Calculated properties

Sr₄Al₆O₁₂(SO₄) in I-43m; r²SCAN; maximum electronic contribution to the Pockels coefficient: 0.17 pm/V; refraction index: 1.565
CaMg₂ in P6₃/mmc; r²SCAN; V/N: 28.1 A^3/atom; vs measured: volume 28.62 Å³/atom (diffraction)
Mg2WMoO6 in P21/c; r²SCAN+U; net magnetization: 0.40 Bohr magnetons per atom
C₁₈H₆F₆N₂O₄ in P2₁/c, nitrogen vacancy; r²SCAN+rVV10 with HSE06 band edges; zero-phonon line for hole capture in charge state -1: 2.56 eV; d_FC (hole capture, initial charge state -1): 0.29 eV; average phonon energy for hole capture in charge state -1: 132 meV; classical nonradiative hole-trapping barrier (defect charge -1 before capture): 4.54 eV; emission maximum assuming radiative hole capture by a center of charge -1: 2.28 eV; photoluminescence linewidth at 300 K for recombination of a valence-band hole with the defect in charge state -1: 0.46 eV
RbUZrTe5 in Pmma; r²SCAN+rVV10; density of states at the Fermi level with spin-orbit coupling: 0.37 per eV per atom
RhSi₃As₂ in P1; r²SCAN; B/G: 1.51; P-wave velocity V_P: 6.43 km s⁻¹; transverse wave speed c_T: 3.81 km s⁻¹; average speed of sound: 4.22 km s⁻¹; Debye characteristic temperature: 480 K; theoretical minimum κ_L: 1.1 W m-1 K-1
Ba₁₂FeSi₃S₂₀ in Pm; r²SCAN+rVV10; E_form: -1.99 eV atom⁻¹
Rb₃NaZn₂F₈ in P-3m1; r²SCAN; average net Bader charge per Rb atom: 0.91 e; average net Bader charge per Na atom: 0.90 e; average net Bader charge per Zn atom: 1.43 e; average net Bader charge per F atom: -0.81 e
AgCd2GaTe4 in I-42m, -0.5% biaxial strain in the (001) plane; HSE; minimum optical phonon frequency ω_min at the Γ point (imaginary modes negative): 35.16 1/cm
La2WO6 in C2/c; r²SCAN; elastic constant C46: 9.0 GPa
C₂₆H₂₀N₂O₂S₄ in P-1; r²SCAN+rVV10; effective mass of holes at 5° to the a-axis: 3.2 m_e; effective mass of holes at 3° to the b-axis: 6.3 m_e
Cs₂Hg₅ in C2/m; r²SCAN; ε″ (interband, 0.5 eV): 41; ε″ (interband, 0.75 eV): 26; ε″ (interband, 1 eV): 16; ε″ (interband, 1.25 eV): 7.5; ε″ (interband, 1.5 eV): 5.6; ε″ (interband, 2 eV): 6.7
GaAlTe₃ in Cc, gallium-on-aluminum antisite, at the allowed chemical potentials that minimize its formation energy; r²SCAN+rVV10 with HSE06 band edges; formation energy at the VBM for charge state 0: -0.01 eV; formation energy at the VBM for charge state -1: 2.05 eV; formation energy at the VBM for charge state -2: 3.29 eV
LaNiCuGe₂ in P4/nmm; r²SCAN; V/N: 17.5 A^3/atom
Pt2Cu3Au3 in Immm; r²SCAN; average interband ε₂ between 800 and 2500 nm: 32
AgTeO₄ in P2₁/c, at T = 600 K; r²SCAN; median heat-carrier speed in the least thermally conductive direction: 1.7 km s⁻¹; median phonon lifetime (heat-carrying modes, minimum-κ direction): 8.5 ps
Sr₂Ir₁₂Si₇ in P-6; r²SCAN; rigidity modulus: 92.1 GPa; E: 243 GPa; Poisson's ratio (μ): 0.32; density: 13.9 g/cm³; bulk modulus (K): 226 GPa
GdCoGe in Pnma; r²SCAN; electron occupation of the 4s subshell per germanium atom: 1.4; centre of gravity of the occupied Ge 4s states with respect to the Fermi energy: -8.95 eV; electron occupation of the 4p subshell per germanium atom: 3.1; centre of gravity of the occupied Ge 4p states with respect to the Fermi energy: -2.81 eV
Pm-3m SrTiO₃ (100)/Fm-3m SnF₃ (100) heterojunction; r²SCAN+rVV10 with HSE06 band edges; band offset VBM(film) − VBM(substrate): 0.34 eV; band offset CBM(film) − CBM(substrate): -0.30 eV
Ba₂Au₂P in C2/m; r²SCAN+rVV10; intraband plasma frequency: 2.00 eV; root-mean-square Fermi velocity: 2.98 ×10⁵ m/s; λ × ρ_0: 41.7 ×10⁻¹⁶ Ω m²; lowest Drude plasma frequency: 1.19 eV; largest principal plasma frequency: 2.52 eV; ρλ product along the best axis: 28.1 ×10⁻¹⁶ Ω m²
Cu2CdSiO4 in I-42m; r²SCAN; net magnetization: 0.00 Bohr magnetons per atom
YCo3Al2 in P6/mmm; r²SCAN; spectral width of the hyperbolic regime: 0.00 eV; average interband ε₂ between 800 and 2500 nm: 46
SrCaZnIn in F-43m; r²SCAN; ε″ (interband, 0.5 eV): 41; ε″ (interband, 0.75 eV): 23; ε″ (interband, 1 eV): 14; ε″ (interband, 1.25 eV): 14; ε″ (interband, 1.5 eV): 15; ε″ (interband, 2 eV): 12
Na₃Si₁₇ in Fd-3m; r²SCAN; DOS at E_F: 0.28 per eV per atom